According to B3LYP, CdZnO2 (R3m) has a computed lowest direct bandgap of 1.704 eV.

According to PBEsol, NaCl-type CaS (3 GPa) has a computed lowest direct bandgap of 2.912 eV. When CaS (NaCl type, Fm-3m) at ambient pressure is measured, the smallest direct gap is 5.34 eV (single crystal, 2 K, direct gap at X point).

According to HSE06@PBE, wurtzite CdTe has a computed lowest direct bandgap of 1.498 eV. Experimentally, CdTe (P63mc) has a band gap of 1.47 eV (film, UV-Vis absorption).

According to HSEsol, Al₂InN₃ (P3̄m1) (in the Sc₂InN₃ lattice) has a computed lowest direct bandgap of 2.256 eV.

At the PBE+D3 level, a 2D sheet of InTe (parallel-stacked bilayer, Te on top of In) shows a computed lowest direct bandgap of 1.091 eV.

At the PBE0@PBE level, the (110) surface of B2 KCl (Pm-3m) (13.2 Å film) shows a computed lowest direct bandgap of 6.270 eV. Experiment gives bulk KCl (Fm-3m) a band gap of 8.4 eV (direct).

According to HSE06@PBE, SnPbGeSi₃N₈ (Pm) (+2% biaxial strain parallel to (001)) has a computed lowest direct bandgap of 2.358 eV.

At the HSE06 level, MgZnTe₂ (P4̄m2) (+1% biaxial strain parallel to (001), zero out-of-plane strain) shows a computed lowest direct bandgap of 2.416 eV.

According to LDA, BGaP₂ (P4̄m2) has a computed lowest direct bandgap of 0.623 eV.

According to HSE06@PBE, SrCa₃Zn₂N₄ (Amm2) (+1.5% biaxial strain parallel to (001)) has a computed lowest direct bandgap of 1.861 eV.

At the PBE0 level, B1 BaS (-1.5% biaxial strain parallel to (111)) shows a computed lowest direct bandgap of 3.982 eV. In the lab, unstrained BaS (NaCl structure, Fm-3m) shows a smallest direct gap of 3.94 eV (2 K, at X).

According to PBEsol0, GeSi₃C₃Sn (C2) (+4.5% biaxial strain parallel to (001), zero out-of-plane strain) (remark: doubtful: the step to a band edge, which was taken from another method's bands, may not hold here) has a computed lowest direct bandgap of 1.696 eV.

According to WC, KLaTi₂O₆ (I4̄2m) has a computed lowest direct bandgap of 1.969 eV.

At the GW (G0W0 from PBE) level, SrTiO₃ (Amm2) shows a computed lowest direct bandgap of 4.025 eV. In experiments on SrTiO3 (cubic perovskite, Pm-3m), the smallest direct gap is 3.77 eV (single crystal, 300 K, spectroscopic ellipsometry).

At the LDA level, SiSn (P6₃mc) (+0.75% biaxial strain parallel to (0001)) shows a computed lowest direct bandgap of 0.181 eV.

According to PBE+D3(BJ), rock-salt NaCl (Fm-3m) (+1.6% uniaxial strain along [110]) has a computed lowest direct bandgap of 5.018 eV. As measured, unstrained NaCl (NaCl type, Fm-3m) has a band gap of 8.5 eV.

At the HSE06@PBE level, OsAl2 (I4/mmm) (-0.5% biaxial strain in the (110) plane) shows a computed lowest direct bandgap of 2.019 eV.

At the r2SCAN+D4 level, alpha-NaFeO2-type KBiS₂ shows a computed lowest direct bandgap of 2.120 eV. Experiment gives KBiS2 (alloy, Fm-3m) a band gap of 1.23 eV (diffuse reflectance).

At the r2SCAN level, Ba₃BPO₇ (P6₃mc) shows a computed lowest direct bandgap of 3.874 eV.

At the PBEsol level, fluorite CdF2 (Fm-3m) (+2.4% biaxial strain in the (001) plane, other dimensions held) shows a computed lowest direct bandgap of 3.250 eV. In the lab, unstrained CdF2 (Fm-3m) shows a smallest direct gap of 8.7 eV.

At the HSE06 level, ZnS (P63/mmc) shows a computed lowest direct bandgap of 3.149 eV. When ZnS (sphalerite, F-43m) is measured, the band gap is 3.6 eV (at Γ).

According to HSE06@PBE, cubic BAs (+3% strain applied along the [111] axis) has a computed lowest direct bandgap of 3.516 eV. In experiments on unstrained BAs (zinc blende, F-43m), the smallest direct gap is 4.12 eV (300 K, spectroscopic ellipsometry).

According to PBEsol, rock salt MgSe (Fm3̄m) has a computed lowest direct bandgap of 2.503 eV. Measurements on MgSe (zinc blende, F-43m) find a band gap of 4.05 eV (300 K).

According to PBEsol, NaNCO (R3m) (+1.5% biaxial strain in the (0001) plane) has a computed lowest direct bandgap of 4.551 eV.